Computed values

Crystal	Symmetry	System	Theory	Remark	Result	experimental value
Zr2TaRh	P4/mmm	Hf substituting for Ta, 1 in 8	BEEF-vdW	-	electronic density of states near the Fermi level (within about 0.4 eV) 0.912 states/eV per atom	-
InAl2N3	P3m1	+3% uniaxial strain along [0001], other dimensions held	r²SCAN	-	strain energy 12.97 meV atom⁻¹; longitudinal stress in uniaxial tension (+) or compression (−) 11.55 GPa	-
Zr<sub>3</sub>SSe<sub>3</sub>Te<sub>2</sub>	P3m1	-	r2SCAN+D3(BJ)	-	lowest zone-center optical phonon frequency (negative if imaginary) 20.57 1/cm	-
Mg<sub>5</sub>ZnCl<sub>12</sub>	C2/m	-	r2SCAN + spin-orbit coupling	-	valence-band spin splitting 0.00 meV; valence-band spin-splitting constant 0.00 eV Å; spin splitting Δ<sub>CB</sub> 0.00 meV; spin-splitting strength α in the conduction band 0.00 eV Å	-
Nb<sub>2</sub>VC<sub>2</sub>(20-1) surface	C2/m	top layer Nb, then NbC<sub>2</sub>	r²SCAN	-	workfunction 3.90 eV	-
hexagonal C(0001)/GaSb(110)	-	-	r2SCAN+rVV10 with HSE06 band edges	this method failed a lab check: a barrier's change between two metals on one substrate	n-type SBH 0.58 eV; p-type SBH 0.03 eV	-
SrLaOs<sub>2</sub>Ir<sub>2</sub>Si<sub>4</sub>	C222	-	r²SCAN	-	magnetization M 0.00 μB per atom	-
Sc2SbP	P63/mmc	-	r2SCAN+rVV10	-	magnetization M 0.00 μB per atom	-
ordered Hf<sub>0.5</sub>Ti<sub>0.5</sub>N	I4<sub>1</sub>/amd	-	r²SCAN	-	resistivity temperature coefficient α at 300 K 0.40 % per K; ρ(77 K) 3.3 μΩ cm; ρ<sub>wire</sub> (8 nm, 300 K, best of three axes) 29 μΩ cm; current-weighted average electron MFP ⟨ℓ⟩ at 300 K 2.8 nm; Drude momentum relaxation time at 300 K 3.5 fs; electron thermal conductivity k<sub>e</sub> at 300 K (WF law) 28 W/(m·K)	-
Cu<sub>3</sub>ScIn<sub>2</sub>O<sub>6</sub>	C2/m	-	LDA	doubtful	harmonic mean of the directional hole effective masses 2.740 m0	-
CsTlPu<sub>2</sub>Cl<sub>8</sub>	P2/m	-	r2SCAN+rVV10	-	atomic volume 33.9 Å^3/atom	-
Pt2Te3	R-3m	neutral Te vacancy, site 6c at 0 0 0.36, Te-rich	r2SCAN+rVV10	-	defect formation energy (no ionic relaxation) 2.33 eV; change in total magnetic moment 0.0 Bohr magnetons	-
KTmCdBr<sub>6</sub>	P-31c	-	r2SCAN+rVV10	-	ΔE<sub>f</sub> -1.73 eV/atom	-
Cs<sub>2</sub>ThIBr<sub>5</sub>	I4mm	-	r2SCAN+rVV10	-	absolute value of the nuclear quadrupole coupling constant of thorium 520 MHz; highest pure quadrupole resonance frequency of thorium 156 MHz; EFG V<sub>zz</sub> (I) 5.52 ×10²¹ V/m²; I-site field-gradient asymmetry parameter 0.00; absolute value of the nuclear quadrupole coupling constant of iodine 91.9 MHz; highest pure quadrupole resonance frequency of iodine 27.6 MHz	-
InGa<sub>5</sub>BSb<sub>7</sub>	R3m	-	GGA-PBEsol	-	lowest zone-center optical phonon frequency (negative if imaginary) 24.89 1/cm	-
C<sub>13</sub>H<sub>13</sub>ClFNO<sub>6</sub>	P2<sub>1</sub>	-	r2SCAN+rVV10	-	valence-band separation E<sub>v1</sub> − E<sub>v2</sub> 0.02 eV	-
Tm6ReO12	R-3	-	r²SCAN	-	atomic volume 12.8 Å^3/atom	volume 13.15 Å³/atom (diffraction)
MgIrGa	I4mm	+2% biaxial strain in the (001) plane	PET-OMat-S (machine-learned potential)	-	lowest zone-center optical phonon frequency (negative if imaginary) 147.6 1/cm	-
Fe3Pt4Ga	Pmmm	-	r2SCAN + spin-orbit coupling	-	spin-only magnetisation 1.11 T	-
Pd(001)/BaWO<sub>4</sub>(101) stack	-	-	r2SCAN+rVV10	this method failed a lab check: a work of adhesion's change between two substrates	ideal work of separation (W<sub>sep</sub>) 0.71 J/m²; work of adhesion (limited to the metal's work of cohesion) 0.71 J/m²; contact angle 132 °	-
Y<sub>3</sub>Co<sub>2</sub>B<sub>2</sub>N<sub>3</sub>	I4/mmm	-	anisotropic Eliashberg theory in r2SCAN	-	T<sub>c</sub> (anisotropic Eliashberg, r2SCAN, any SOC correction included) 0.0 K	-
vanadium diantimonide	I4/mcm	-	r²SCAN	-	Drude plasma energy ħΩ_p 2.18 eV; RMS Fermi velocity 3.02 ×10⁵ m/s; resistivity–mean free path product (ρλ) 35.2 ×10⁻¹⁶ Ω m²; smallest principal plasma frequency 1.90 eV; highest plasma frequency ω<sub>p</sub> in any direction 2.65 eV; ρλ product along the best axis 28.6 ×10⁻¹⁶ Ω m²	-
Sr2YNbO6	P21/c	at 600 K	r²SCAN	-	percentage ratio of third-order to harmonic forces under classical thermal sampling 21; percentage contribution of four-phonon processes to the scattering of heat-carrying phonons 19; percentage contribution of tunneling to thermal conductivity 41	-
silver zinc tin sulfide	I-42m	Ag vacancy	r2SCAN with HSE06 band edges	-	ε(+/0) − E<sub>v</sub> 0.00 eV; E<sub>c</sub> − ε(+/0) 1.34 eV; ε(0/-) − E<sub>v</sub> 0.10 eV; E<sub>c</sub> − ε(0/-) 1.24 eV	-